## CdSc2O4 (space group Fd-3m)
r2SCAN results
volume: 13.0 Å³ per atom

## KLi2LaP2 (space group P-3m1, trigonal)
PBEsol results
elastic Debye temperature: 350.2 K

## CaLaON (space group P4/mmm, tetragonal)
r2SCAN results
hole mass (in the ab plane): 0.47 m_e
hole mass (along c): 2.0 m_e

## C10H16O4S2 (space group P-1)
r2SCAN+rVV10 results
mean phonon frequency (C): 826 cm-1
mean phonon frequency (H): 1688 cm-1
mean phonon frequency (O): 519 cm-1
mean phonon frequency (S): 285 cm-1

## Ca2Ni4AgP3 (space group P-4m2, tetragonal)
PBEsol results
bulk modulus: 129 GPa

## COS (space group R3m, rhombohedral), P = 4.5 GPa
r2SCAN+D3(BJ) results
remark: without LO-TO splitting
highest zone-center phonon: 2048 cm⁻¹
experimental value: COS (R3m): highest zone-centre phonon 2004 cm⁻¹ (film, 65 K, infrared transmission at normal incidence)

## ZnCd2HgS4 (space group I-42m, tetragonal)
r2SCAN results
onset of strong absorption (10 per μm): 2.756 eV
reflectance at 589 nm: 21.01 %
refractive index at 589 nm: 2.664
extinction coefficient at 589 nm: 0.255
refractive index at 193 nm: 2.309
extinction coefficient at 193 nm: 1.748

## InMoO4F (space group C2/m, monoclinic)
r2SCAN results
volume: 17.0 Å³ per atom

## bixbyite La2O3
r2SCAN results
electronic permittivity: 3.99
lowest optical vibration at Γ: 76 cm⁻¹
highest vibration at Γ, with the longitudinal shift: 538 cm⁻¹
mean frequency of the polar vibrations: 243 cm⁻¹
experimental value: La2O3 (P-3m1): electronic permittivity 4 (from refractive index squared)

## BiCoF6 (space group P-1)
r2SCAN+U results
sizes of spin moments (with spin-orbit coupling, Co): 3.15 μB

## LaPd4Cu2 (space group I4/mmm, tetragonal)
r2SCAN results
mean interband ε2 from 800 to 2500 nm: 36

## TaB (space group Cmcm, orthorhombic)
r2SCAN results
bulk modulus: 301 GPa
experimental value: bulk modulus 302 GPa (compression measurement)

## MgHg3Se2Te2 (space group Cmmm, orthorhombic)
r2SCAN results
reflectance at 589 nm: 46.32 %
refractive index at 589 nm: 4.198
extinction coefficient at 589 nm: 2.065
refractive index at 193 nm: 1.213
extinction coefficient at 193 nm: 1.662

## RhCu5 (space group Cmmm), +1.8% shear strain between [100] and [001]
PBEsol results
lowest optical phonon at the zone centre (negative if imaginary): 146.2 cm⁻¹

## PrCoIn5 (space group P4/mmm, tetragonal)
r2SCAN results
shear modulus: 40.8 GPa
Young's modulus: 102 GPa
Poisson ratio: 0.25
density: 8.01 g/cm³
hydrostatic bulk modulus: 68.0 GPa
universal anisotropy index: 0.09

## Fr2AsOF5 (space group I4mm, tetragonal), -0.8% uniaxial strain parallel to [110]
HSE06 results
lattice constant a: 6.438 Å
lattice constant c: 9.822 Å
density: 5.155 g/cm³
mean distance to the nearest neighbour: 2.099 Å
shortest distance from O to its first shell of neighbours: 1.655 Å
longest distance from O to its first shell of neighbours: 1.655 Å

## Rb3LuSi2O7 (space group P63/mmc, hexagonal)
r2SCAN with spin–orbit coupling results
r2SCAN gap with the coupling: 4.38 eV

## β-aluminum titanate (space group Cmcm), substitutional Tb on the Ti site, in the growth that favours it most
r2SCAN with HSE06 band edges results
remark: further charges may be stable
formation energy with Fermi level in mid gap: 2.73 eV

## IrPTe (space group P213, cubic), holes
r2SCAN with spin–orbit coupling results
remark: The undoped crystal's own electrons and holes change the coefficient by 10 μV/K or more up to 10¹⁸ per cm³ at 900 K, and the second set's often at heavier doping and lower temperature too. Those values hang on the gap, and on giving electrons and holes the same relaxation time. r2SCAN usually makes a gap too narrow. HSE06 gives these bands a gap of 1.45 eV
highest power factor over relaxation time (with a coefficient of at least 100 microvolt per K, 300 K): 17 ×10¹⁰ W/(m K² s)

## Ca3Rh (space group P63/m)
r2SCAN results
colour CIELAB (L*): 75
colour CIELAB (a*): 1
colour CIELAB (b*): 1
colour CIELAB (C*): 1

## Cu/GaP(001) interface
r2SCAN results
interface energy: 1.20 J/m²

## Bi2Sb4O8Te (space group P-1, triclinic)
MACE-MPA-0 (machine-learned potential) results
lowest optical phonon at the zone centre (negative if imaginary): 32.44 cm⁻¹

## Al3B2NAs4 (space group R3m)
PBEsol results
volume: 16.3 Å³ per atom

## WRuB (space group Pnma, orthorhombic)
r2SCAN results
elastic constant (C44): 199 GPa
elastic constant (C55): 127 GPa
elastic constant (C66): 227 GPa

## ordered Sr0.5Ca0.5Pt2 (space group F-43m, cubic)
r2SCAN results
plasma frequency: 4.66 eV
rms Fermi velocity: 4.78 ×10⁵ m/s
resistivity times mean free path: 11.9 ×10⁻¹⁶ Ω m²

## Nb5Ru6Zn (space group Cmmm, orthorhombic)
r2SCAN results
nearest neighbours (Nb–Ru): 2.62 Å
nearest neighbours (Ru–Zn): 2.69 Å

## zeolite ABW-type LiZnAsO4·H2O
r2SCAN results
strongest infrared line: 831 cm-1
strongest infrared line's intensity: 643 km/mol
total infrared intensity: 5287 km/mol
highest polar longitudinal frequency: 3704 cm-1

## K2PbZn2Se4 (space group C2/m, monoclinic)
r2SCAN+rVV10 results
formation energy: -0.99 eV per atom

## Ca2PdGa3Al4 (space group P-4m2, tetragonal)
r2SCAN results
states at the Fermi level: 0.27 per eV per atom

## Na3Cd2UO6 (space group C2/m, monoclinic)
HSE06 results
sizes of the largest moments within atomic spheres (U): 0.89 μB

## Sn3IrS8 (space group C2/m, monoclinic), calculated at 600 K
r2SCAN+rVV10 results
frequency below which heat is carried in 100 nm grains (50%): 60 cm-1
frequency below which heat is carried in 100 nm grains (90%): 115 cm-1

## ZnMoO4 (space group P-1, triclinic), (001) face, outermost layer 3 O, subsurface Zn, from the bulk band edges
HSE06 results
surface ionization energy: 8.87 eV